First-principles data

BiIn (P4/nmm) | HSEsol | density of states within about 0.2 eV of the Fermi energy: 0.203 states/eV per atom | mean magnitude of the group velocity on the Fermi surface: 7.445 10⁵ m/s
Ba2CuO4 (I4/mmm), on the lattice of Ba2AgO4 | WC | density of states within about 0.2 eV of the Fermi energy: 0.847 states/eV per atom
NiAs-type CuSn (P6_3/mmc), +2% isotropic strain within the (0001) plane | MS-B86bl | density of states within about 0.2 eV of the Fermi energy: 0.327 states/eV per atom | mean magnitude of the group velocity on the Fermi surface: 11.86 10⁵ m/s | mean biaxial stress (tension positive): 3.481 GPa
TaTi2Si3 (Cmmm) | r2SCAN | density of states within about 0.2 eV of the Fermi energy: 0.585 states/eV per atom
RuNbGe (P-6m2), (11-20) surface, 6.4 Å slab | r2SCAN | density of states within about 0.2 eV of the Fermi energy: 0.886 states/eV per atom
TaCo2Al (Fm-3m) | PBEsol | density of states within about 0.2 eV of the Fermi energy: 0.435 states/eV per atom | mean magnitude of the group velocity on the Fermi surface: 2.940 10⁵ m/s | DOS spin polarization near EF: 16.11 % | maximum atom-resolved spin moment: 0.992 μB; vs measured: ordered moment = 0.75 μB (for Co)
VMn2 (C2/m) | r2SCAN (remark: doubtful) | density of states within about 0.2 eV of the Fermi energy: 0.569 states/eV per atom | DOS spin polarization near EF: -20.65 % | maximum atom-resolved spin moment: 3.485 μB
In3Te4 (R-3m), under +2.25% shear between [11-20] and [0001] | rVV10 | density of states within about 0.2 eV of the Fermi energy: 0.267 states/eV per atom | strain energy: 0.570 meV atom⁻¹ | tangential stress: 0.250 GPa
Pd2ZrMg (P4/mmm) | r2SCAN | density of states within about 0.2 eV of the Fermi energy: 0.690 states/eV per atom | mean magnitude of the group velocity on the Fermi surface: 4.145 10⁵ m/s
Ba2LaIrO6 (C2/m), -1% biaxial strain in the (001) plane | PBEsol | density of states within about 0.2 eV of the Fermi energy: 0.350 states/eV per atom | DOS spin polarization near EF: -90.62 % | maximum atom-resolved spin moment: 0.837 μB | strain energy: 1.444 meV atom⁻¹ | mean biaxial stress (tension positive): -1.409 GPa
AlPtMo3Nb3 (R3) | PBEsol (remark: doubtful: the average over energy may be far from the value at the Fermi level itself, and can even change the other way) | density of states within about 0.2 eV of the Fermi energy: 1.199 states/eV per atom
Au5Co (P4/mmm) | PBEsol | density of states within about 0.2 eV of the Fermi energy: 0.719 states/eV per atom | DOS spin polarization near EF: -64.66 % | maximum atom-resolved spin moment: 1.785 μB | magnetocrystalline anisotropy K per atom (K > 0 for an easy axis): 0.038 meV atom⁻¹ | K_MCA (> 0 for an easy axis): 0.379 MJ/m³ | element-resolved orbital moment for the most magnetic element: 0.059 μB